Calculated properties

SevenNet-l3i5 (machine-learned potential) predicts that FeRh2In in P4/mmm (at 9 GPa) (remark: doubtful: it relaxed to a cell whose proportions differ from the given one's by over 8%; without LO-TO splitting) has a maximum zone-center phonon frequency (no LO-TO splitting) of 218 cm^-1.
GGA-PBEsol gives Ca2F2Na2SeTe in P4mm (remark: without LO-TO splitting) a maximum zone-center phonon frequency (no LO-TO splitting) of 317 cm^-1.
r²SCAN gives Au4GaMg3 in P4/mmm (remark: without LO-TO splitting) a maximum zone-center phonon frequency (no LO-TO splitting) of 274 cm^-1.
r²SCAN predicts that hafnium diphosphide (HfP2) in Pnma (remark: without LO-TO splitting) has a maximum zone-center phonon frequency (no LO-TO splitting) of 408 cm^-1.
r²SCAN gives Ruddlesden–Popper Ca3Mn2O7 in Cmc21 (remark: without LO-TO splitting) a maximum zone-center phonon frequency (no LO-TO splitting) of 801 cm^-1.
HSE predicts that strontium orthoplumbate (Sr2PbO4) in P21/m (remark: without LO-TO splitting) has a maximum zone-center phonon frequency (no LO-TO splitting) of 664 cm^-1.
PET-OMat-S (machine-learned potential) gives Zr4CrFe3 in P4/mmm (remark: without LO-TO splitting) a maximum zone-center phonon frequency (no LO-TO splitting) of 256 cm^-1.
EAM (force field) predicts that AlPt4Ti in Cmmm (under biaxial strain of +2% in the (001) plane) (remark: doubtful: it relaxed to a cell whose proportions differ from the given one's by over 8%; without LO-TO splitting) has a maximum zone-center phonon frequency (no LO-TO splitting) of 298 cm^-1.
r²SCAN predicts that Ru5Si4Ta in P4/mmm (pressurized to 2 GPa) (remark: without LO-TO splitting) has a maximum zone-center phonon frequency (no LO-TO splitting) of 462 cm^-1.
PET-MAD-S 1.6 (machine-learned potential) predicts that Cl2CsILi2 in I-42m (remark: without LO-TO splitting) has a maximum zone-center phonon frequency (no LO-TO splitting) of 381 cm^-1.
SevenNet-l3i5 (machine-learned potential) gives V4GaGe in P4/mmm (remark: without LO-TO splitting) a maximum zone-center phonon frequency (no LO-TO splitting) of 295 cm^-1.
GGA-PBEsol predicts that Al2As4Ga3P in R3m (remark: without LO-TO splitting) has a maximum zone-center phonon frequency (no LO-TO splitting) of 377 cm^-1.
PET-OMat-S (machine-learned potential) predicts that AlCr2Fe in Pmmm (under biaxial strain of +1.2% in the (001) plane) (remark: without LO-TO splitting) has a maximum zone-center phonon frequency (no LO-TO splitting) of 409 cm^-1.
PET-OMat-S (machine-learned potential) gives Au2GeSnTe4 in Fmm2 (in the unit cell of Ag2SnGeTe4) (remark: without LO-TO splitting) a maximum zone-center phonon frequency (no LO-TO splitting) of 191 cm^-1.
r²SCAN+U predicts that CrMnO4V in Imma (remark: has imaginary modes; without LO-TO splitting) has a maximum zone-center phonon frequency (no LO-TO splitting) of 669 cm^-1.
r²SCAN gives AgBSe2 in C2/c (remark: has imaginary modes; without LO-TO splitting) a maximum zone-center phonon frequency (no LO-TO splitting) of 699 cm^-1.
GGA-PBEsol predicts that Pb2InTaO6 in P4/mmm (remark: without LO-TO splitting) has a maximum zone-center phonon frequency (no LO-TO splitting) of 766 cm^-1.
EAM (force field) predicts that Co2PdPt in P4mm (remark: without LO-TO splitting) has a maximum zone-center phonon frequency (no LO-TO splitting) of 275 cm^-1.
HSE06+D3 predicts that H2Mg2O3 in P-3m1 (-3% strain along the [11-20] axis, no transverse cell relaxation) (remark: without LO-TO splitting) has a maximum zone-center phonon frequency (no LO-TO splitting) of 3997 cm^-1.
GGA-PBEsol gives Ag4GeS6Si in Cm (remark: without LO-TO splitting) a maximum zone-center phonon frequency (no LO-TO splitting) of 550 cm^-1.
r²SCAN gives zircon-type gadolinium orthoarsenate (shear strain of +1.12% between the [110] and [001] directions) (remark: without LO-TO splitting) a maximum zone-center phonon frequency (no LO-TO splitting) of 877 cm^-1. Experiment gives unstrained GdAsO4 (I41/amd) a highest zone-centre phonon of 887 cm⁻¹ (polarised Raman).
GGA-PBEsol gives Ir3GaGe2 in P6/mmm (remark: without LO-TO splitting) a maximum zone-center phonon frequency (no LO-TO splitting) of 277 cm^-1.
MACE-MPA-0 (machine-learned potential) gives Mo2Ti2Zr in R-3m (remark: without LO-TO splitting) a maximum zone-center phonon frequency (no LO-TO splitting) of 222 cm^-1.
PET-OMAD-S (machine-learned potential) predicts that AlAs2In3Sb2 in Pmm2 (+3% strain along the [010] axis, no transverse cell relaxation) (remark: without LO-TO splitting) has a maximum zone-center phonon frequency (no LO-TO splitting) of 307 cm^-1.
SevenNet-0 (machine-learned potential) predicts that Cu2Na2O4Zr in C2/m (remark: without LO-TO splitting) has a maximum zone-center phonon frequency (no LO-TO splitting) of 725 cm^-1.
r²SCAN gives zinc(II) selenide (ZnSe) in R3m (remark: without LO-TO splitting) a maximum zone-center phonon frequency (no LO-TO splitting) of 241 cm^-1. As measured, ZnSe (zinc blende, F-43m) has a highest zone-centre phonon of 205 cm⁻¹ (powder, 300 K, Raman scattering).
r²SCAN predicts that GeO6Zr2 in Cm (remark: without LO-TO splitting) has a maximum zone-center phonon frequency (no LO-TO splitting) of 790 cm^-1.
r²SCAN predicts that AgInTe2 in I-42m (-1% biaxial strain in the (110) plane) (remark: without LO-TO splitting) has a maximum zone-center phonon frequency (no LO-TO splitting) of 211 cm^-1. Measurements on unstrained AgInTe2 (I-42d) find a highest zone-centre phonon of 168 cm⁻¹ (far-infrared reflectivity).
r²SCAN+D3(BJ) gives AgCdO4P in I-4 (remark: without LO-TO splitting) a maximum zone-center phonon frequency (no LO-TO splitting) of 1013 cm^-1.
GGA-PBEsol predicts that Mg3N2 in P63/mmc (+3% biaxial strain in the (0001) plane) (remark: without LO-TO splitting) has a maximum zone-center phonon frequency (no LO-TO splitting) of 699 cm^-1.
r²SCANh predicts that Ga2Se5 in P21212 (remark: without LO-TO splitting) has a maximum zone-center phonon frequency (no LO-TO splitting) of 294 cm^-1.
r²SCAN predicts that F6NiSr in R-3m (pressurized to 12 GPa) (remark: without LO-TO splitting) has a maximum zone-center phonon frequency (no LO-TO splitting) of 691 cm^-1.